{"compound": "FrIBrCl", "space_group": "R3m", "system": "Se substituting for I, 1 in 8", "method": "r2SCAN meta-GGA", "unit-cell parameter a [Å]": 6.570, "lattice parameter c [Å]": 12.70, "⟨d⟩ from the doped site to its 2 NNs [Å]": 2.490, "volume change per atom [%]": -0.963}
{"compound": "Ti4Mn3Fe", "space_group": "P4/mmm", "system": "V substituting for Ti (next to 8 Mn), 1 in 16", "method": "r2SCAN meta-GGA", "remark": "doubtful", "unit-cell parameter a [Å]": 3.000, "lattice parameter c [Å]": 11.98, "⟨d⟩ from the doped site to its 8 NNs [Å]": 2.557, "volume change per atom [%]": -0.575}
{"compound": "Ca2CoNiN2", "space_group": "Pmmm", "system": "Fe substituting for Co, 1 in 4", "method": "r2SCAN meta-GGA", "remark": "doubtful: the cells may be in different spin or electronic states, so their differences needn't come from the stated change", "unit-cell parameter a [Å]": 3.604, "b-axis length [Å]": 3.547, "lattice parameter c [Å]": 6.998, "⟨d⟩ from the doped site to its 2 NNs [Å]": 1.854, "volume change per atom [%]": 2.679}
{"compound": "InGaS3", "space_group": "P61", "system": "-1.5% uniaxial strain along [0001]", "method": "HSE06 hybrid DFT", "unit-cell parameter a [Å]": 6.821, "lattice parameter c [Å]": 17.86, "calculated density [g cm⁻³]": 3.886, "nearest-neighbor distance averaged over all atoms [Å]": 2.313, "minimum first-shell distance around Ga [Å]": 2.252, "maximum distance from Ga to its first-shell neighbors [Å]": 2.310, "measured": "unstrained InGaS3 (hexagonal, P65): a = 6.6, c = 17.9 Å (single crystal, 100 K, single-crystal X-ray diffraction)"}